Task: estimate the r²SCAN+rVV10 result for monoclinic ZnIn2TeS3 in P2/m, no. 10 (at 300 K).
Answer: median v_g (heat carriers, highest-κ direction) 1.5 km s⁻¹ and median τ of heat-carrying phonons along the κ_max direction 30 ps

Q: What does r²SCAN+U give for monoclinic CrVF5 in C2/c, no. 15 (remark: without LO-TO splitting)?
A: The highest Γ-point phonon frequency is 610 1/cm.

Task: estimate the DFT (PBEsol) result for rhombohedral InGa3Al4Sb8 in R3m, no. 160.
Answer: G_H 28.34 GPa, Young's modulus E in the Hill approximation 71.79 GPa, C11 93.70 GPa, C12 32.07 GPa, C13 27.26 GPa and C33 100.6 GPa

Q: What does r2SCAN meta-GGA give for Rh5PtGa6 in Immm?
A: The nearest-neighbour bond length d(Rh–Ga) is 2.59 Å and the nearest-neighbour bond length d(Pt–Ga) is 2.66 Å.

Task: estimate the r²SCAN+rVV10 result for rhombohedral La8NSe4S3 in R-3m, no. 166.
Answer: daylight transmittance of a 10 nm film 81 %, hyperbolic spectral bandwidth Δ(ħω) 0.00 eV and avg. Im ε_inter for λ from 800 to 2500 nm 28

Task: estimate the r2SCAN meta-GGA result for orthorhombic BaAu5Ge2 in Immm, no. 71.
Answer: free-carrier plasma energy without interband screening 4.38 eV, minimum unscreened plasma energy over polarizations 3.89 eV, energy of the lowest-lying plasmon 12.20 eV, solar absorptance at zero transmittance 43 %, daylight transmittance of a 10 nm film 25 % and hyperbolic spectral bandwidth Δ(ħω) 0.00 eV

Q: What does r2SCAN meta-GGA give for Mg2AgGa3 in Pmm2 (remark: metallic, and in good metals electrons carry most of the heat)?
A: The B/G is 3.48, the longitudinal elastic wave velocity (v_l) is 4.01 km s⁻¹, the transverse speed of sound is 1.83 km s⁻¹, the average speed of sound is 2.06 km s⁻¹, the Debye temperature (Θ_D) is 234 K and the lower limit of lattice thermal conductivity is 0.62 W m⁻¹ K⁻¹.

Q: What does G₀W₀@r²SCAN give for β-KBiSe2 (on the r2SCAN+rVV10 structure)?
A: The calculated E_g is 2.00 eV.
In the lab, KBiSe2 (R-3m) shows a band gap of 1.09 eV (powder, diffuse reflectance).

Q: What does r²SCAN+rVV10 give for LaAuTe2 in Pm?
A: The average volume per atom is 30.3 Å^3/atom.

Task: estimate the r2SCAN meta-GGA result for monoclinic ordered CaSe0.25S0.75 in P2/c, no. 13.
Answer: specific isochoric heat capacity c_v at T = 298 K 0.553 kJ/(kg K)

Q: What does r2SCAN meta-GGA give for amorphous Nb0.3Cu0.2Ni0.2Ti0.15Zr0.15 (remark: a learned potential made the glass)?
A: The Kubo-Greenwood dc resistivity at room temperature is 152 μΩ·cm.

Task: estimate the r²SCAN + SOC result for CB electrons in monoclinic CdCN3H6Br3 in C2/c, no. 15.
Answer: thermoelectric power at 900 K and a carrier density of 1e+18 cm⁻³ -545 μV/K, thermoelectric power at 900 K and a carrier density of 1e+19 cm⁻³ -348 μV/K and thermoelectric power at 900 K and a carrier density of 1e+20 cm⁻³ -166 μV/K

Task: estimate the DFT (PBEsol) result for monoclinic In2GaAlSbP3 in Pm, no. 6.
Answer: Vickers hardness predicted by an empirical model 5.087 GPa, longitudinal wave speed c_L in a polycrystal 4.956 km s⁻¹, polycrystalline transverse sound velocity 2.720 km s⁻¹ and Debye temperature from elastic wave velocities 310.1 K

Task: estimate the r2SCAN meta-GGA result for orthorhombic Ni5PdPt6 in Immm, no. 71.
Answer: Ni 3d orbital occupancy per atom 8.7, occupied Ni 3d band center relative to the Fermi level -2.07 eV, Pd 4d orbital occupancy per atom 9.3, occupied Pd 4d band center relative to the Fermi level -3.10 eV, Pt 5d orbital occupancy per atom 9.0 and occupied Pt 5d band center relative to the Fermi level -3.61 eV

Q: What does SOGGA give for Ta3IrNi2 in P4/mmm?
A: The calculated E_g is 0.00 eV.

Task: estimate the r2SCAN meta-GGA result for Be2SnSiAs4 in I-4 (+1.6% biaxial strain in the (110) plane, other dimensions held).
Answer: minimum optical phonon frequency ω_min at the Γ point (imaginary modes negative) 102.3 1/cm